First-principles data

Experiment gives V2O5 (Pmmn) a volume of 12.80 Å³/atom (292 K, diffraction). Calculations on V2O5 in C2/m with r2SCAN+rVV10 yield an atomic volume of 13.0 Å³/atom.

With r²SCAN, we obtain for HfNbMo4 in F-43m an atomic volume of 17.5 Å³/atom.

When PtCaGe (Pnma) is measured, the volume is 19.59 Å³/atom (diffraction). With GGA-PBEsol, we obtain for PtCaGe in P6_3/mmc, hexagonal an atomic volume of 19.9 Å³/atom.

In the lab, ZrSiSe (P4/nmm) shows a volume of 18.30 Å³/atom (diffraction). Calculations on ZrSiSe in P4/nmm, tetragonal with r2SCAN+rVV10 yield an atomic volume of 18.6 Å³/atom.

Calculations on Lu2B2N in R-3m with r²SCAN yield an atomic volume of 12.0 Å³/atom.

Calculations on ZrSc3Sb2 in I4/mmm, tetragonal with GGA-PBEsol yield an atomic volume of 22.3 Å³/atom.

When unstrained ZnS (F-43m) is measured, the volume is 19.84 Å³/atom (diffraction). With MACE-MPA-0 (machine-learned potential), we obtain for cubic ZnS (uniaxial [111] strain of +0.75%) an atomic volume of 20.3 Å³/atom.

Calculations on pseudowollastonite-type BaGeO3 in C2/c with r2SCAN+rVV10 yield an atomic volume of 18.0 Å³/atom.

Experiment gives Cs2W3O12Te (P63) a volume of 16.03 Å³/atom (296 K, diffraction). With r²SCAN, we obtain for Cs2W3O12Te in P6_3, hexagonal an atomic volume of 16.3 Å³/atom.

Calculations on SnCuAg in F-43m, cubic with r²SCAN yield an atomic volume of 19.1 Å³/atom.

As measured, K2Te (Fm-3m) has a volume of 45.15 Å³/atom (diffraction). With PBE+D3(BJ), we obtain for K2Te in Fm-3m, cubic an atomic volume of 44.7 Å³/atom.

Experimentally, Ag2Te (P21/c) has a volume of 22.58 Å³/atom (295 K, diffraction). With GGA-PBE, we obtain for Ag2Te in P2_1/c, monoclinic an atomic volume of 26.1 Å³/atom.

With r2SCAN+rVV10, we obtain for AlCaGeH in R-3m, rhombohedral an atomic volume of 18.6 Å³/atom.

Calculations on WOSF in C2, monoclinic with r2SCAN+rVV10 yield an atomic volume of 16.3 Å³/atom.

Calculations on CrSiO3 in Pmma, orthorhombic with r2SCAN+U yield an atomic volume of 12.4 Å³/atom.

With r²SCAN, we obtain for CaNiAs in I41md an atomic volume of 19.0 Å³/atom.